When RaAuO2 (C2/m) is calculated with HSE, the calculated least direct gap is 2.82 eV, the calculated band gap with spin-orbit coupling is 2.44 eV and the calculated least direct gap with spin-orbit coupling is 2.80 eV.
We ran HSEsol on In4Te3 (Pnnm) and found that its calculated least direct gap is 0.52 eV. Experiment gives it a band gap of 0.48 eV.
We ran HSE on Rb3Ti2Br9 (Cmc2_1) and found that its calculated least direct gap is 2.24 eV.
We ran HSE on NaMn(SeO4)2 (C2/m) and found that its calculated least direct gap is 2.95 eV.
We ran r²SCAN+rVV10 on Rb2CaZnAs2 (Ibam) and found that its calculated least direct gap is 1.57 eV.
When BaCd2(AsO4)2 (R-3) is calculated with HSE, the calculated least direct gap is 3.80 eV and the calculated band gap with spin-orbit coupling is 3.78 eV.
When C4H12N4O6 (C2/c) is calculated with HSE, the calculated least direct gap is 5.49 eV and the calculated band gap with spin-orbit coupling is 5.41 eV.
We ran HSE on Mn5As2Te2 (P-4m2) and found that its calculated least direct gap is 1.75 eV and its calculated band gap with spin-orbit coupling is 1.28 eV.
When MgCdS2 (Pna2_1) is calculated with HSE, the calculated least direct gap is 3.32 eV and the calculated band gap with spin-orbit coupling is 3.30 eV.
When LiWF5 (C2/c) is calculated with HSE, the calculated least direct gap is 2.54 eV.
When Fe15O16 (P1) is calculated with HSE, the calculated least direct gap is 1.51 eV.
We ran HSE on Sr2Hf3O8 (C2/m) and found that its calculated least direct gap is 6.15 eV, its calculated band gap with spin-orbit coupling is 5.95 eV and its calculated least direct gap with spin-orbit coupling is 6.13 eV.
We ran r²SCAN+rVV10 on PbThO4 (P2_1/c) and found that its calculated least direct gap is 1.78 eV and its calculated band gap with spin-orbit coupling is 1.71 eV.
When double perovskite La2NiRuO6 is calculated with HSE, the calculated least direct gap is 1.82 eV.
We ran r²SCAN+U+rVV10 on Cs2LiMoBr6 (Fm-3m) and found that its calculated least direct gap is 2.81 eV.
We ran r²SCAN+rVV10 on Rb5KAt6 (C2/m) and found that its calculated least direct gap is 3.53 eV, its calculated band gap with spin-orbit coupling is 2.70 eV and its calculated least direct gap with spin-orbit coupling is 2.70 eV.
When CaScCF (P4_2/mmc) is calculated with r²SCAN, the calculated least direct gap is 0.50 eV.
When IrGeAs (Pmn2_1) is calculated with HSE, the calculated least direct gap is 0.85 eV.
We ran HSE on K2ZnF4 (I4/mmm) and found that its calculated least direct gap is 8.23 eV.
When Li4FeHfO6 (C2) is calculated with HSE, the calculated least direct gap is 1.86 eV and the calculated band gap with spin-orbit coupling is 1.56 eV.